interface of In0.4375Al0.5625As0.4375Sb0.5625 with gallium antimonide, coherently strained to (001)-oriented GaSb
functional: HSE06+SOC
CBM of GaSb relative to In0.4375Al0.5625As0.4375Sb0.5625: -0.0357 eV
VBM of In0.4375Al0.5625As0.4375Sb0.5625 relative to GaSb: -0.483 eV
calculated energy gap of In0.4375Al0.5625As0.4375Sb0.5625: 1.11 eV
calculated energy gap of GaSb: 0.589 eV

tetragonal NbNi9Sn2 [No. 123]
functional: r²SCAN
mean Bader charge on niobium atoms: 1.29 e
mean Bader charge on nickel atoms: -0.26 e
mean Bader charge on tin atoms: 0.54 e

rhombohedral NiSi64 [No. 166]
functional: r²SCAN
effective mass of electrons: 0.39 m₀

largely disordered Ru3Ca on amorphous ZrO2 with 2 O/nm² between them
functional: r²SCAN
remark: a learned potential made the glass; this method failed its lab check
effective work function: 3.859 eV

orthorhombic Cu2HgSnS4 [No. 31], T/K = 300
functional: r²SCAN
κph: 1.9 W/m·K
isotopically pure lattice thermal conductivity: 2.0 W/m·K
phonon thermal conductivity κph in grains of size 100 nm: 1.2 W/m·K
thermal diffusivity due to phonons: 1.1 mm²/s
constant-volume heat capacity: 1.80 MJ/(m³ K)
heat-capacity-weighted phonon–phonon linewidth in per cent of frequency: 2.6

orthorhombic Ca4(CN2)N2 [No. 62]
functional: r²SCAN shifted to the HSE06 gap
long-wavelength refractive index: 2.13
high-frequency relative permittivity: 4.56
n(589 nm): 2.25
long-wavelength Δn: 0.154
Δn at 589 nm: 0.158
Abbe number Vd: 12

rhombohedral PaHBr2 [No. 160]
functional: r²SCAN+rVV10
net spin moment: 0.50 μ_B/atom

tetragonal copper selenophosphate [No. 121], T/K = 300
functional: r²SCAN
ω at 50% κph accumulation (100 nm grains): 41 1/cm
ω at 90% κph accumulation (100 nm grains): 92 1/cm

rhombohedral platinum cobalt oxide [No. 166], Co(2p) photoemission peak, reference: CoTe2, in space group 164
functional: r²SCAN
binding energy with respect to EF: 779.83 eV
ΔBE: 1.77 eV
initial-state shift: 1.56 eV
final-state part of the XPS binding energy shift: 0.21 eV

tetragonal MgZn2O3 [No. 139], biaxially strained by -0.8% in the (001) plane
functional: HSE
calculated band gap: 3.37 eV
expt.: MgZn2O3 (alloy, P63mc): band gap = 3.99 eV (film, optical transmission)

Sc2Fe5AlB2 [P4/mbm]
functional: r²SCAN
Al quadrupolar coupling constant CQ (absolute value): 3.34 MHz
highest ν_NQR(Al): 1.00 MHz
EFG tensor eigenvalue Vzz for B: -0.45 ×10²¹ V/m²
EFG asymmetry (B): 0.59
B quadrupolar coupling constant CQ (absolute value): 0.442 MHz
highest ν_NQR(B): 0.233 MHz

tetragonal V5ZnGa4 [No. 123]
functional: Meep, on r²SCAN
wire-grid polarizer extinction ratio at 193 nm: 22.8 dB
wire-grid transmission for the passed polarisation at 193 nm: 37 %

(010)-oriented orthorhombic dicalcium stannate surface [No. 55]
functional: r²SCAN
specific surface energy: 1.44 J m-2

Ta2IrSi [P42/n], (120) surface
functional: r²SCAN
work function Φ: 4.54 eV

BaAgInSn2 [I-4m2]
functional: r²SCAN
orbital-resolved DOS at EF for Ba 5d (eV⁻¹ per Ba atom): 0.15
orbital-resolved DOS at EF for Ag 4d (eV⁻¹ per Ag atom): 0.033
orbital-resolved DOS at EF for In 5s (eV⁻¹ per In atom): 0.093
orbital-resolved DOS at EF for In 5p (eV⁻¹ per In atom): 0.099
orbital-resolved DOS at EF for Sn 5s (eV⁻¹ per Sn atom): 0.030
orbital-resolved DOS at EF for Sn 5p (eV⁻¹ per Sn atom): 0.22

Hf2Zr2S3Se5 [P3m1], +3% biaxial strain in the (0001) plane, other dimensions held
functional: HSE06+D3(BJ)
calculated minimum direct band gap: 1.706 eV
strain energy per atom: 20.07 meV/atom
average in-plane stress (tensile positive): 4.421 GPa